DFT results

formula  symmetry  measured  theory  result
monoclinic ScNiZn4  #12  -  r²SCAN  ħω_p 4.64 eV; root-mean-square Fermi velocity 5.49 ×10⁵ m/s; ρλ 13.3 ×10⁻¹⁶ Ω m²; ωp,min 3.88 eV; maximum plasma energy ħω_p 5.01 eV; electrical resistivity times electron mean free path (ρ·λ) for transport along the best axis 11.4 ×10⁻¹⁶ Ω m²
Hf3P2  Pnma  -  r²SCAN  avg. Im ε_inter for λ from 800 to 2500 nm 32
trigonal bismuth telluride iodide  #156  formation enthalpy -0.2853 eV/atom (298 K, EMF data of Aliev and Babanly 2008)  HSE  E_form -0.40 eV atom⁻¹
triclinic ZnSnF4  #2  -  r²SCAN  mean atoms-in-molecules (AIM) basin volume for Zn 8.6 Å^3; mean atoms-in-molecules (AIM) basin volume for Sn 20.2 Å^3; mean atoms-in-molecules (AIM) basin volume for F 13.2 Å^3